DFT results

Formula & Symmetry & expt. & Functional & E_form [eV/atom] \\
\hline
potassium metaphosphate & Pnma, #62 & KPO3 (monoclinic, P21/c): formation enthalpy = -1246 kJ/mol, or -2.583 eV/atom & DFT-r2SCAN & -2.44 \\
Ga2HfSe4 & R3m, #160 & - & r²SCAN+rVV10 & -1.05 \\
YCo5P3 & Pnma, #62 & - & DFT-r2SCAN & -0.77 \\
RbNi3Se4 & P6/mmm, #191 & - & DFT-r2SCAN & -0.55 \\
cubic aluminum phosphide & - & formation enthalpy = -39.8 kcal/mol (298 K) & DFT-r2SCAN & -0.76 \\
LiMn2VS4 & I-42m, #121 & - & DFT-PBE & -0.79 \\
TiTcRuSb & F-43m & - & r²SCAN+rVV10 & -0.56 \\
Ba2SrTeO6 & R-3, #148 & - & DFT-r2SCAN & -2.56 \\
LaN2 & Fm-3m & - & DFT-PBEsol & 0.39 \\
ZnIn2SnN4 & I-42m, #121 & - & DFT-r2SCAN & -0.07 \\
Sb2Te2Se & P21/m & - & r²SCAN+rVV10 & -0.18 \\
Rb2YBiS4 & P2/m, #10 & - & r²SCAN+rVV10 & -1.56 \\
perovskite potassium nickel trifluoride & Pm-3m, #221 & - & r²SCAN+U & -2.67 \\
silver orthogermanate & P4_2/nmc, #137 & - & DFT-r2SCAN & -0.62 \\
Ba2ZnTeO6 & Fm-3m & - & DFT-HSE06 & -2.03 \\
RbSb & P2_1/c, #14 & RbSb (P212121): formation enthalpy = -100 kJ/mol (298.15 K, National Bureau of Standards selected value) & r²SCAN+rVV10 & -0.57 \\